Q: What does DFT (LDA) give for intermetallic ZrTa2Ru in P4mm?
A: The electronic DOS in a window of about ±0.2 eV centered on the Fermi energy is 0.713 states/eV per atom and the mean magnitude of the group velocity on the Fermi surface is 5.241 10⁵ m/s.

Q: What does r²SCAN with HSE06 band edges give for the crystalline Lu/a-Al2O3 interface, with 2 O/nm² at the interface (remark: a learned potential made the glass; doubtful)?
A: The p-type SBH is 5.215 eV.

Q: What does r²SCAN+U+rVV10 give for cesium iron chloride (CsFeCl4) in Pnma?
A: The principal EFG component Vzz at the Cs site is -3.72 ×10²¹ V/m², the Cs-site field-gradient asymmetry parameter is 0.08, the absolute value of the nuclear quadrupole coupling constant of cesium is 0.309 MHz, the highest NQR transition frequency for Cs is 0.066 MHz, the principal EFG component Vzz at the Fe site is -1.05 ×10²¹ V/m² and the Fe-site field-gradient asymmetry parameter is 0.37.

Task: estimate the r²SCAN+rVV10 result for a body-centered tetragonal In (110)/monoclinic HgCdO2 (100) stack (remark: this method failed a lab check: work of separation).
Answer: separation work 0.917 J/m^2

Task: estimate the r²SCAN with spin–orbit coupling result for holes in LiBaPO4 in P31c.
Answer: highest power factor normalised by the relaxation time at 300 K 13 ×10¹⁰ W/(m K² s) and highest power factor normalised by the relaxation time at 600 K 21 ×10¹⁰ W/(m K² s)

Task: estimate the r²SCAN+U result for olivine NiMgSiO4.
Answer: 1D u_rms(Mg) at 0 K 0.050 Å, 1D u_rms(Ni) at 0 K 0.039 Å, 1D u_rms(Si) at 0 K 0.040 Å and 1D u_rms(O) at 0 K 0.052 Å

Q: What does DFT-r2SCAN give for barium strontium silicide (BaSrSi2) in Amm2?
A: The C44 is 25.3 GPa, the C55 is 17.8 GPa and the C66 is 46.2 GPa.

Q: What does DFT-r2SCAN give for ErCuP2 in Pnma?
A: The free-carrier plasma energy without interband screening is 2.81 eV, the unscreened plasma energy (minimum over polarisation directions) is 1.06 eV, the lowest-energy plasmon is 18.10 eV, the solar absorptance αs (opaque) is 55 %, the visible light transmittance of a 10 nm film is 27 % and the width of the photon-energy range with hyperbolic dispersion is 0.30 eV.

As measured, HgSe (F-43m) has a bulk modulus of 50 GPa.
Task: estimate the PET-MAD-S 1.6 (machine-learned potential) result for zincblende HgSe in F-43m.
Answer: K0 46 GPa

Task: estimate the r²SCAN+U result for MnCa2SbO6 in P-1.
Answer: density of states effective mass for electrons 2.0 m₀, conduction band effective density of states Nc at 300 K 7.2e+19 per cm³, energy separation to the next conduction band of the same spin 0.78 eV, mh 7.5 m₀, hole DOS mass mdh 9.8 m₀ and effective density of states in the valence band at 300 K 7.7e+20 per cm³

Q: What does r²SCAN+rVV10 give for indium bismuth selenide (In2BiSe) in I41/amd?
A: The 5s orbital population per In atom (occupied states) is 1.3, the occupied In 5s band center relative to the Fermi level is -4.96 eV, the 5p orbital population per In atom (occupied states) is 1.5, the 6s orbital population per Bi atom (occupied states) is 1.6, the occupied Bi 6s band center relative to the Fermi level is -10.95 eV and the 6p orbital population per Bi atom (occupied states) is 3.3.

Task: estimate the DFT-HSE06 result for Al4InAs4Sb in I-4m2 (cell parameters taken from GaAl4As4Sb).
Answer: theoretical minimum direct band gap 1.731 eV

Task: estimate the DFT-r2SCAN result for Ag2YSbS4 in P2/m.
Answer: principal EFG component Vzz at the Y site 2.61 ×10²¹ V/m², Y-site field-gradient asymmetry parameter 0.16, principal EFG component Vzz at the Sb site 1.14 ×10²¹ V/m², Sb-site field-gradient asymmetry parameter 0.88, absolute value of the nuclear quadrupole coupling constant of antimony 15.0 MHz and highest NQR transition frequency for Sb 4.04 MHz

Task: estimate the DFT-r2SCAN result for intermetallic IrAg27Al4 in Pm-3m.
Answer: calculated density 9.89 g/cm³, ΔE vs. competing phases 136 meV atom⁻¹, cohesive energy of the solid 3.06 eV atom⁻¹ and DOS(EF) 0.31 per eV per atom

Q: What does DFT-r2SCAN give for lanthanum gold indium germanide (La2Au3InGe4) in P-4m2?
A: The principal EFG component Vzz at the La site is 3.95 ×10²¹ V/m², the La-site field-gradient asymmetry parameter is 0.44, the absolute value of the nuclear quadrupole coupling constant of lanthanum is 19.7 MHz, the highest NQR transition frequency for La is 4.14 MHz, the principal EFG component Vzz at the In site is -11.2 ×10²¹ V/m² and the In-site field-gradient asymmetry parameter is 0.00.

Task: estimate the r²SCAN+rVV10 result for Re2PCl13 in P21/m.
Answer: 5d orbital population per Re atom (occupied states) 5.0, barycentre of the filled part of the Re 5d band referenced to the valence band edge Ev -3.32 eV, 3p orbital population per P atom (occupied states) 1.6, barycentre of the filled part of the P 3p band referenced to the valence band edge Ev -7.82 eV, 3p orbital population per Cl atom (occupied states) 5.2 and barycentre of the filled part of the Cl 3p band referenced to the valence band edge Ev -3.43 eV